First-principles data

Task: estimate the vdW-DF-cx result for TiSe2 [I4_1/amd].
Answer: calculated E_gap 0.00 eV
Measurements on TiSe2 (1T, normal state (1x1x1), P-3m1) find a band gap of 0.08 eV (300 K, ARPES).

Q: What does PBEsol give for ordered In0.75Ga0.25As0.5P0.5 [Pmm2]?
A: The calculated E_gap is 0.19 eV.

Task: estimate the HSE06 result for pyrargyrite (Ag3SbS3) [R3c].
Answer: calculated E_gap 1.89 eV
In experiments on it, the band gap is 1.84 eV (pyrargyrite, powder, diffuse reflectance spectroscopy).

Task: estimate the HSE06 result for Mg2TiTa2O8 [C2/c].
Answer: calculated E_gap 1.42 eV

Task: estimate the HSE06 result for Lu2CdS4 [Fd-3m].
Answer: calculated E_gap 2.14 eV
Experimentally, it has a band gap of 2.5 eV (powder, 300 K, optical).

Q: What does HSE06 give for CaTa2O6 [P4_2/mnm]?
A: The calculated E_gap is 4.16 eV.
Experimentally, CaTa2O6 (phase not stated) has a band gap of 4.0 eV.

Q: What does HSE06 give for Na2TaBiO6 [R3] (-1.6% biaxial strain parallel to (0001))?
A: The calculated E_gap is 2.91 eV.

Task: estimate the r²SCANh result for ordered SrPb2O2Br0.5Cl1.5 [P1].
Answer: calculated E_gap 3.38 eV